Simulation summary

Calculations on BaLaCrO4 [I4mm, tetragonal] with r2SCAN+U yield an rms thermal displacement of O atoms parallel to c at 298 K of 0.088 angstrom and an rms vibrational amplitude of oxygen in a direction perpendicular to c at 298 K of 0.094 angstrom.
Calculations on Zn2GaTe4 [I-42m, tetragonal] with r2SCAN+rVV10 yield an interband contribution to ε2 at 3 eV of 3.9 and an interband contribution to ε2 at 5 eV of 13.
With r2SCAN+rVV10, we obtain for matlockite-type BaIF [P4/nmm] (at 600 K) an a-axis lattice thermal conductivity of 1.2 W m-1 K-1, a b-axis lattice thermal conductivity of 1.2 W m-1 K-1 and a κph ∥ c of 0.69 W m-1 K-1.
With r2SCAN shifted to the HSE06 gap, we obtain for Ba(PF6)Cl [R3m, rhombohedral] a direct-transition absorption onset at α = 1 × 10⁴ cm⁻¹ of 7.48 eV, a calculated absorption onset relative to the band gap of 0.45 eV, a direct-transition absorption onset at α = 10 × 10⁴ cm⁻¹ of 7.88 eV, an α_dir(589 nm) of 0.00 per μm and an ideal solar conversion efficiency of a 0.5 micron thick PV cell without phonon-assisted absorption of 0.0 %.
With HSE06 with spin–orbit coupling, we obtain for electron carriers in ZrSn2O6 [P-31m, trigonal] a thermopower at 600 K for a doping level of 1e+18 cm⁻³ of -469 μV K⁻¹, a thermopower at 600 K for a doping level of 1e+19 cm⁻³ of -276 μV K⁻¹, a thermopower at 600 K for a doping level of 1e+20 cm⁻³ of -123 μV K⁻¹ and a thermopower at 600 K for a doping level of 1e+21 cm⁻³ of -110 μV K⁻¹.
With r2SCAN, we obtain for Ca2AuN [R-3m, rhombohedral] an atomic volume of 20.1 Å³ per atom. In the lab, Ca2AuN (Cmcm) shows a volume of 19.89 Å³/atom (diffraction).
Calculations on the (1 0 0) Cd2SnSiP4 surface [I-4, tetragonal] (slab thickness = 5.8 Å) with HSE06 yield a surface electron affinity χ of 3.61 eV.
Calculations on Zr8CoNi2 [I4/mmm, tetragonal] with r2SCAN yield a mean Bader effective charge QB of Zr of 0.63 e, a mean Bader effective charge QB of Co of -1.98 e and a mean Bader effective charge QB of Ni of -1.40 e.
Calculations on C15b Laves phase CaMgNi4 with the RPA on formation and cohesion (on r2SCAN's orbitals) yield a cohesive energy in the random-phase approximation of 3.49 eV/atom and a formation energy in the random phase approximation of -0.166 eV/atom.
Calculations on MgTe [R3m] with HSE06 yield a unit-cell parameter a of 7.923 angstrom, a b-axis lattice constant of 4.575 angstrom, a lattice parameter c of 11.48 angstrom, a ρ_calc of 3.736 g/cm^3, a mean nearest-neighbour distance of 2.798 angstrom and a mean Mg–neighbor distance (4 nearest neighbors) of 2.799 angstrom. Experimentally, MgTe (wurtzite, P63mc) has a density of 3.85 g/cm³.
With r2SCAN, we obtain for Ga7BN8 [Cm, monoclinic] a modulus of rigidity (G) of 123 GPa and an elastic modulus of 309 GPa.
With r2SCAN+rVV10, we obtain for Cs5Se2I [I4/mcm] an energy above the convex hull of 34 meV/atom, a crystal binding energy relative to isolated atoms of 2.75 eV/atom, a ρ_calc of 4.34 g/cm^3 and an E_form (SOC) of -1.403 eV/atom.
With HSE06, we obtain for Fr2PbF6 [P-3m1, trigonal] a calculated min. direct gap of 5.61 eV, a bandgap calculated with spin–orbit coupling (SOC) of 5.21 eV and a calculated lowest direct energy gap with spin–orbit effects of 5.21 eV.
With r2SCAN, we obtain for ScMgAgIn [F-43m, cubic] a Sc 3d partial density of states at the Fermi level per eV per Sc atom of 0.75, an Ag 4d partial density of states at the Fermi level per eV per Ag atom of 0.039, an In 5s partial density of states at the Fermi level per eV per In atom of 0.014 and an In 5p partial density of states at the Fermi level per eV per In atom of 0.28.
With r2SCAN, we obtain for chalcopyrite AgGaSe2 [I-42d] a lowest zone-center optical phonon frequency (negative if imaginary) of 24.83 cm^-1, a lattice thermal conductivity (κxx + κyy + κzz)/3 at 300 K of 1.005 W m-1 K-1, a lattice thermal conductivity perpendicular to the c axis at 300 K of 1.054 W m-1 K-1, a c-axis component of the lattice thermal conductivity tensor at 300 K of 0.906 W m-1 K-1 and a Tr(κL)/3 at 300 K with zero isotopic mass variance of 1.011 W m-1 K-1. Experimentally, it has a thermal conductivity of 1 W/(m K) (chalcopyrite), a thermal conductivity of 1.1 W/(m K) (single crystal, in the basal plane) and a thermal conductivity of 1 W/(m K) (single crystal, along c).
With PBEsol, we obtain for Pb2GeF8 [C2/m] a calculated band gap of 4.27 eV.
With r2SCAN, we obtain for HoS2 [P4/nmm, tetragonal] a formation energy of -1.92 eV/atom.
With r2SCAN, we obtain for Zr6PdSb2 [P-62m, hexagonal] a DOS at EF of 0.67 per eV per atom.
Calculations on Cs2Cu3HfF12 [R-3m, rhombohedral] with r2SCAN yield an energy above the convex hull of 1 meV/atom, a crystal binding energy relative to isolated atoms of 4.44 eV/atom, a ρ_calc of 4.75 g/cm^3 and an E_form (SOC) of -2.774 eV/atom.
Calculations on Y2Ir3CuGe4 [P-4m2, tetragonal] with r2SCAN yield an Y 4d partial density of states at the Fermi level per eV per Y atom of 0.58, an Ir 5d partial density of states at the Fermi level per eV per Ir atom of 0.43, a Cu 3d partial density of states at the Fermi level per eV per Cu atom of 0.13, a Ge 4s partial density of states at the Fermi level per eV per Ge atom of 0.022 and a Ge 4p partial density of states at the Fermi level per eV per Ge atom of 0.30.
With HSE06, we obtain for the (11-20) surface of wurtzite GaP [P63mc] (ending in GaP over GaP, from the bulk band edges) a VBM depth below vacuum of 5.56 eV. Experimentally, GaP (F-43m) has a surface ionisation energy of 5.86 eV.
Calculations on Ba2ScRuO6 [Fm-3m, cubic] (temperature: 300 K) with r2SCAN yield a median mean free path (MFP) of heat-conducting phonons of 71 nm, a median speed of heat-carrying phonons of 3.3 km/s and a median heat-carrier lifetime of 20 ps.
With r2SCAN, we obtain for BaAgZnIn2 [Imm2, orthorhombic] a number of electrons in occupied 5p states per Ba atom of 6.0, a band center ε_5p − EF of occupied Ba states of -13.79 eV, a number of electrons in occupied 4d states per Ag atom of 9.8, a band center ε_4d − EF of occupied Ag states of -4.81 eV, a number of electrons in occupied 3d states per Zn atom of 10 and a band center ε_3d − EF of occupied Zn states of -7.40 eV.
With r2SCAN+rVV10 shifted to the HSE06 gap, we obtain for CdPSe2S [C2/m, monoclinic] a calculated absorption onset relative to the band gap of 0.82 eV, a direct-transition absorption onset at α = 10 × 10⁴ cm⁻¹ of 3.50 eV, an α_dir(589 nm) of 0.00 per μm and an ideal solar conversion efficiency of a 0.5 micron thick PV cell without phonon-assisted absorption of 3.0 %.